First-principles data

We ran HSE06 on interstitial Sb in WSb2O6 in P-1 and found that its ε(5+/3+) − Ev is 0.85 eV and its Ec − ε(5+/3+) is 1.59 eV.
We ran r²SCAN on delafossite CuTaN2 in R-3m and found that its bulk modulus B is 220 GPa.
When Zn4Ga5Al in P-1 is calculated with r²SCAN, the bulk modulus B is 65 GPa.
We ran r2SCAN+rVV10 on Sr2NI in P63/mmc, #194 and found that its me* is 0.65 m_e.
We ran r²SCAN on Tb3WO6(BO3) in P63, #173 and found that its mean Tb on-site force constant is 220 N/m, its mean W on-site force constant is 693 N/m, its mean B on-site force constant is 652 N/m and its mean O on-site force constant is 261 N/m.
We ran PBEsol on MgGaF5 in P-1, #2 (remark: doubtful; without LO-TO splitting) and found that its maximum zone-center phonon frequency (no LO-TO splitting) is 888 1/cm.
We ran r2SCAN+rVV10 shifted to the HSE06 gap on RbBrCl3 in P1 and found that its index of refraction at 589 nm for light polarized 39° from the c-axis is 1.59, its refractive index at 589 nm in a direction 51° from the b axis is 2.02 and its refractive index at 589 nm in a direction 49° from the b axis is 2.44.
When I-Cu2WS4 is calculated with r²SCAN (remark: signs depend on the cell's orientation), the nonlinear optical coefficient d14 is 26.3 pm/V.
We ran r2SCAN+U on NaNi2IO6 in R3, #146 and found that its convex hull distance ΔE_hull is 0.0 meV/atom, its ρ is 5.42 g/cm3 and its DFT+SOC formation energy is -1.041 eV per atom.
We ran r2SCAN+rVV10 on SnS in P63mc, #186 and found that its computed band-gap energy is 0.00 eV. As measured, SnS (Pnma) has a band gap of 1.01 eV (powder, diffuse reflectance spectroscopy).
We ran r2SCAN+SOC on n-type conduction in Be2GeSiP4 in I-4, #82 (remark: The undoped crystal's own electrons and holes change the coefficient by 10 μV/K or more up to 10¹⁸ per cm³ at 900 K, and the second set's often at heavier doping and lower temperature too. Those values hang on the gap, and on giving electrons and holes the same relaxation time. r2SCAN usually makes a gap too narrow. HSE06 gives these bands a gap of 1.55 eV) and found that its peak relaxation-time-normalized power factor at 300 K is 6.8 ×10¹⁰ W/(m K² s), its peak relaxation-time-normalized power factor at 600 K is 23 ×10¹⁰ W/(m K² s) and its peak relaxation-time-normalized power factor at 900 K is 46 ×10¹⁰ W/(m K² s).
When SrTeO4 in C2/c, #15 is calculated with r²SCAN, the splitting of the top two valence bands is 0.00 eV.
We ran r²SCAN on TaGa in Cmcm, #63 and found that its reflectivity at 450 nm is 47 %, its reflectivity at 550 nm is 50 %, its reflectivity at 633 nm is 52 % and its reflectivity at 650 nm is 52 %.
We ran r²SCAN on Ti3Co4Ge2Si2 in Immm, #71 and found that its elastic stiffness constant C44 is 98.8 GPa, its elastic stiffness constant C55 is 96.1 GPa and its elastic stiffness constant C66 is 126 GPa.
When Th3PuO8 in R-3m, #166 is calculated with r2SCAN+U, the Pu 5f orbital occupancy per atom is 4.7, the DOS-weighted average of E − E_VBM over occupied Pu 5f states is -1.28 eV, the O 2p orbital occupancy per atom is 4.7 and the DOS-weighted average of E − E_VBM over occupied O 2p states is -2.35 eV.
We ran r²SCAN on IrF3 in R-3c, #167 and found that its rms displacement of Ir along c at 298 K is 0.071 Å, its Ir RMS displacement ⊥ c at 298 K is 0.074 Å, its rms displacement of F along c at 298 K is 0.113 Å and its F RMS displacement ⊥ c at 298 K is 0.099 Å.
When F on Se's site in AuAlSe2 in Ibam is calculated with HSE06, the ε(+/−) − Ev is 0.62 eV and the Ec − ε(+/−) is 1.41 eV.
When C14H16FeN2O6 in P21/c, #14 is calculated with r2SCAN+rVV10, the rigidity modulus is 8.9 GPa, the Young modulus is 23.6 GPa, the Poisson's coefficient ν is 0.33, the ρ is 1.74 g/cm3, the hydrostatic bulk modulus is 18.8 GPa and the universal anisotropy is 1.6.
We ran r²SCAN on NaBaVO4 in Cmcm, #63 and found that its convex hull distance ΔE_hull is 80 meV/atom, its E_coh is 5.50 eV per atom and its ρ is 3.82 g/cm3.
We ran r²SCAN on MgAlVO4 in Imma, #74 and found that its volume is 10.1 Å^3/atom.
When Sr2CuF6 in I4/mmm, #139 is calculated with r²SCAN, the convex hull distance ΔE_hull is 79 meV/atom, the E_coh is 4.79 eV per atom and the ρ is 4.86 g/cm3. Experimentally, Sr2CuF6 (P-4b2) has a density of 4.36 g/cm³ (X-ray density, X-ray powder diffraction).
When CuWO3F2 in P21/m is calculated with r2SCAN+U+rVV10, the highest magnetic moment on any atom is 0.78 μ_B, the saturation magnetization is 0.00 T and the energy change from FM to the most stable non-FM ordering is -1 meV per magnetic atom.
When double perovskite Sr2AlNbO6 ((001) plane strained biaxially by +2%) is calculated with PBEsol, the E_strained − E_unstrained is 9.162 meV/atom and the average of the two in-plane principal stresses (tension taken as positive) is 6.292 GPa.
We ran PET-OMat-S (machine-learned potential) on B2 IrAl in Pm-3m and found that its volume is 13.7 Å^3/atom.